composition	unit cell volume (measured)
LuMnO3 (hexagonal, P63cm, 30 atoms per cell)	359.5 Å³, or 11.98 Å³ per atom
RbC3O3N7 (Pca21, 56 atoms per cell, 153 K, diffraction)	749.7 Å³, or 13.39 Å³ per atom
ThOS (tetragonal, P4/nmm, Z = 2)	105.9 Å³, or 17.64 Å³ per atom
HgTe (F-43m, Z = 4, 293 K)	269.4 Å³, or 33.68 Å³ per atom
FeSb2 (marcasite, Pnnm, 6 atoms per cell, 20 K, synchrotron powder XRD)	120 Å³, or 20.00 Å³ per atom
Ba2Mo15Se19 (In2Mo15Se19 type, R-3c, hexagonal axes, Z = 6)	4805 Å³, or 22.25 Å³ per atom
CeB6 (Pm-3m, Z = 1, polycrystal)	70.95 Å³, or 10.14 Å³ per atom
TlEr3C (cubic antiperovskite, Pm-3m, 5 atoms per cell)	112.7 Å³, or 22.54 Å³ per atom
SmGa3Cu (I4mm, 10 atoms per cell, 293 K, diffraction)	181.3 Å³, or 18.13 Å³ per atom
PrCu3(RuO3)4 (Im-3, 40 atoms per cell, 175 K, neutron powder diffraction)	414.7 Å³, or 10.37 Å³ per atom
MnCo2Ge (Fm-3m, 16 atoms per cell, polycrystal, 295 K, X-ray diffraction)	191.1 Å³, or 11.94 Å³ per atom
Na (bcc, Im-3m, 2 atoms per cell, 293 K)	78.9 Å³, or 39.45 Å³ per atom